First-principles data

ScSeTe (P-1) by r2SCAN (remark: doubtful) => mean electronic relative permittivity 12.76, long-wavelength refractive index (mean over directions) 3.572
Sr2ZnO3 (Pnma), biaxial ε_∥ = -1%, (100) plane by r2SCAN+D3(BJ) => mean electronic relative permittivity 3.780, long-wavelength refractive index (mean over directions) 1.944
RbCdCl3 (P6_3/mmc) by PBEsol => mean electronic relative permittivity 3.004, long-wavelength refractive index (mean over directions) 1.733, birefringence (extraordinary less ordinary index) 0.061 [experiment: RbCdCl3 (Pnma): refractive index = 1.736 (powder, at 589 nm, greatest principal value, grain immersion in white light)]
KNaLi2Be4P4 (C2/m) by r2SCAN => mean electronic relative permittivity 6.999, long-wavelength refractive index (mean over directions) 2.646
Cu2ZnBr4 (I-42m) by PBEsol (remark: doubtful) => mean electronic relative permittivity 4.888, long-wavelength refractive index (mean over directions) 2.211
Ca2SiSe4 (Ama2) by PBEsol => mean electronic relative permittivity 6.420, long-wavelength refractive index (mean over directions) 2.534
YAgS2 (P-3m1), in the YAgSe2 lattice by EV93 => mean electronic relative permittivity 6.629, long-wavelength refractive index (mean over directions) 2.575, birefringence (extraordinary less ordinary index) -0.069
BeZnTe2 (Pmc2_1) by PBEsol+D3(BJ) => mean electronic relative permittivity 8.124, long-wavelength refractive index (mean over directions) 2.850
Sc4LaBi3O12 (P1) by r2SCAN => mean electronic relative permittivity 5.147, long-wavelength refractive index (mean over directions) 2.269
FrScO2 (P6_3/mmc) by SG4 => mean electronic relative permittivity 4.978, long-wavelength refractive index (mean over directions) 2.231, birefringence (extraordinary less ordinary index) -0.127
Sr2CaSbBrCl2 (P4/mmm) by r2SCAN => mean electronic relative permittivity 4.047, long-wavelength refractive index (mean over directions) 2.012
GaAl5As6 (Pmm2), at 1 GPa by PBEsol (remark: doubtful) => mean electronic relative permittivity 10.08, long-wavelength refractive index (mean over directions) 3.174
ZrPd2O6 (P-31m) by AK13 => mean electronic relative permittivity 8.734, long-wavelength refractive index (mean over directions) 2.955
BaRaSe2 (Pmmn), (2+2) SL by r2SCAN => mean electronic relative permittivity 4.678, long-wavelength refractive index (mean over directions) 2.163
MgCdZnSe2S (C2) by r2SCAN+D4 => mean electronic relative permittivity 5.339, long-wavelength refractive index (mean over directions) 2.311
BeMgCd2Te4 (Cm) by r2SCAN => mean electronic relative permittivity 6.673, long-wavelength refractive index (mean over directions) 2.583
GaTaO4 (C2/m) by r2SCAN+D3(BJ) => mean electronic relative permittivity 3.948, long-wavelength refractive index (mean over directions) 1.987
LaCoPoO6 (P312), +4.5% equibiaxial strain in (0001), other strain components zero by PBEsol (remark: doubtful) => mean electronic relative permittivity 11.19, long-wavelength refractive index (mean over directions) 3.345
Rb2ThAu2Se4 (C2/m) by r2SCAN (remark: doubtful) => mean electronic relative permittivity 6.149, long-wavelength refractive index (mean over directions) 2.480
InSbO4 (P2_1/c) by GAM (remark: doubtful) => mean electronic relative permittivity 4.337, long-wavelength refractive index (mean over directions) 2.083
SrSnPbTe3 (Imm2) by PBEsol (remark: doubtful) => mean electronic relative permittivity 18.99, long-wavelength refractive index (mean over directions) 4.358
Rb2Cd2OSe2 (C2/m) by r2SCAN+D4 => mean electronic relative permittivity 4.528, long-wavelength refractive index (mean over directions) 2.128
Rb4Au4Se2TeS (Imm2), at 4 GPa by PBEsol => mean electronic relative permittivity 6.135, long-wavelength refractive index (mean over directions) 2.477
Cs2SI2Cl2Br2 (Fmmm) by r2SCAN (remark: doubtful) => mean electronic relative permittivity 6.038, long-wavelength refractive index (mean over directions) 2.457